DFT results

With MGGAC, we obtain for MgSc2Sn2 (P4/mbm) a DOS near EF (about ±0.4 eV) of 0.402 states/eV per atom.

Calculations on the (100) face of RbTaNb2O8 (P2/c, monoclinic) with r2SCAN+rVV10 yield a semilocal ionisation potential IP = E_vac − EV of 3.72 eV and a surface semilocal EA of -0.27 eV.

As measured, Al2SiO5 (Pnma) has a bulk modulus of 164 GPa (sillimanite, 298 K). With r2SCAN, we obtain for sillimanite (Al2SiO5) (Pnma, orthorhombic) a bulk modulus B of 174 GPa.

With r2SCAN, we obtain for Ti6IrGa5 (Immm, orthorhombic) a DOS(EF) of 0.65 per eV per atom.

Calculations on CrRh4Pt4 (I4/mmm, tetragonal) with r2SCAN yield a magnetic moment at the Cr site of 2.59 Bohr magnetons, a magnetic moment at the Rh site of -0.46 Bohr magnetons and a magnetic moment at the Pt site of -0.12 Bohr magnetons.

Calculations on RuAsO4 (I4_1md, tetragonal) with r2SCAN yield a net spin moment of 0.00 Bohr magnetons per atom.

Calculations on SrNpN3 (C2/m) with HSE06 yield a calculated minimum direct band gap of 1.19 eV, a calculated band gap including spin-orbit coupling of 0.70 eV and a calculated minimum vertical band gap in the presence of SOC of 0.70 eV.

With r2SCAN+rVV10, we obtain for Cs6TiS4 (P6_3mc, hexagonal) a me* of 4.00 mₑ.

With r2SCAN+rVV10, we obtain for C8H8O (P2_1/c, monoclinic) a ΔE_hull of 159 meV atom⁻¹, a cohesive energy of the solid of 5.04 eV per atom and a theoretical density of 1.30 g/cm^3.

With r2SCAN, we obtain for La2MnPt4Ge3 (P-4m2) a theoretical density of 11.3 g/cm^3.

Calculations on CrFeB (Fmmm, orthorhombic) with r2SCAN yield a ⟨V_Bader⟩(Cr) of 9.4 Å^3, a ⟨V_Bader⟩(Fe) of 10.0 Å^3 and a ⟨V_Bader⟩(B) of 8.3 Å^3.

With r2SCAN, we obtain for Pd8Ga2S (C2/m, monoclinic) a minimum palladium–sulfur bond distance d_min of 2.38 Å and a minimum palladium–gallium bond distance d_min of 2.45 Å.

With r2SCAN, we obtain for Rb2GaPu3O12 (C2/m) a saturation magnetisation μ_0M_s of 0.11 T.

With r2SCAN, we obtain for Al5C3N (P6_3mc, hexagonal) (evaluated at temperature T = 600 K) a median mean free path of heat carriers of 13 nm, a median phonon group velocity (heat-carrying modes) of 5.0 km s⁻¹ and a median relaxation time τ of the heat carriers of 3.0 ps.

With r2SCAN+rVV10, we obtain for CoTiSe4 (P2/m) a ρλ along the worst axis of 117 ×10⁻¹⁶ Ω m².

Calculations on Ta4AuAlC2 (P-6m2, hexagonal) with r2SCAN yield a λ_dip (reflectance) of 460 nm and a R_min at the reflectivity dip of 42 %.

Calculations on PbYF7 (P2_1, monoclinic) with r2SCAN yield a first-step weight loss due to F2 release of 4.4 %.

Calculations on LaTiNbO6 (C2, monoclinic) with r2SCAN (remark: signs depend on the cell's orientation) yield a Pockels tensor component r12 (electronic part) of -0.09 pm/V, a Pockels tensor component r52 (electronic part) of 0.07 pm/V, a Pockels tensor component r43 (electronic part) of -0.17 pm/V, a Pockels tensor component r41 (electronic part) of 0.08 pm/V, a Pockels tensor component r22 (electronic part) of -0.03 pm/V and a Pockels tensor component r63 (electronic part) of 0.08 pm/V.

As measured, LiReO4 (P-1) has a volume of 14.47 Å³/atom (diffraction). With r2SCAN, we obtain for LiReO4 (lithium perrhenate) (P6_3mc, hexagonal) a mean atomic volume of 25.0 A^3/atom.

Calculations on CB electrons in tetragonal bismuth oxide iodide (P4/nmm, tetragonal) with HSE06 + spin-orbit coupling yield a Seebeck coefficient at room temperature and a carrier concentration of 1e+18 cm⁻³ of -448 uV/K, a Seebeck coefficient at room temperature and a carrier concentration of 1e+19 cm⁻³ of -250 uV/K and a Seebeck coefficient at room temperature and a carrier concentration of 1e+20 cm⁻³ of -71 uV/K.

With r2SCAN, we obtain for the (0001) face of Hf6FeGa2 (P-62m, hexagonal) (Hf3Fe-terminated, with Hf3Ga2 beneath) a work function Φ of 3.38 eV.

With HSE06, we obtain for AgBe4SbO7 (P6_3mc, hexagonal) a calculated E_gap of 4.26 eV.

Calculations on the (110) surface of CuHg2AlS4 (I-4) with r2SCAN yield an E_surf of 0.54 J/m^2.

Calculations on antifluorite dipotassium oxide with r2SCAN yield a Frohlich constant for electrons of 2.44, an electron polaron binding energy of 111 meV, a conduction-band polaron mass of 0.67 mₑ, a dimensionless Fröhlich hole–phonon coupling constant of 9.06 and a ⟨ħω_LO⟩ of 44 meV.

With r2SCAN+U, we obtain for Sr2Cu(PO4)2 (C2/m, monoclinic) a mean Bader charge on strontium atoms of 1.70 e, a mean Bader charge on copper atoms of 1.27 e, a mean Bader charge on phosphorus atoms of 3.86 e and a mean Bader charge on oxygen atoms of -1.55 e.

Calculations on Gd3CuSiS7 (P6_3, hexagonal) with r2SCAN yield an absolute difference between majority- and minority-spin VBM energies of 0.04 eV and an opposite-spin CBM relative to the overall CBM of 0.07 eV.

Calculations on the (110) surface of CaLaInGa (F-43m) (10.7 Å film) with PBEsol yield a work function Φ of 3.17 eV.

With r2SCAN, we obtain for Ti2WSn (P4/mmm, tetragonal) a ⟨V_Bader⟩(Ti) of 10.8 Å^3, a ⟨V_Bader⟩(W) of 23.6 Å^3 and a ⟨V_Bader⟩(Sn) of 22.9 Å^3.

With r2SCAN, we obtain for Ta2Fe3Rh (P6_3/mmc, hexagonal) a 450 nm reflectance of 56 %, a 550 nm reflectance of 61 %, a 633 nm reflectance of 62 % and a 650 nm reflectance of 62 %.

Calculations on VFe9Co2Si4 (R-3m) with r2SCAN yield a maximum magnetic moment on an individual atom of 2.78 Bohr magnetons, a saturation magnetisation μ_0M_s of 1.25 T, a magnitude of the spin polarization at the Fermi level of 32 % and a FM stabilisation energy against the most favourable competing order of 44 meV per magnetic atom.

Calculations on La6AuTe5 (C2/m, monoclinic) with r2SCAN+rVV10 yield an elastic modulus c46 of 19.1 GPa.

With r2SCAN, we obtain for Li4P2O7 (P21/c) a valence-band hole effective mass at an angle of 7° to c of 8.6 mₑ, a m* of holes at 7° from the normal to (100) of 30 mₑ and a hole effective mass along the b axis of 39 mₑ.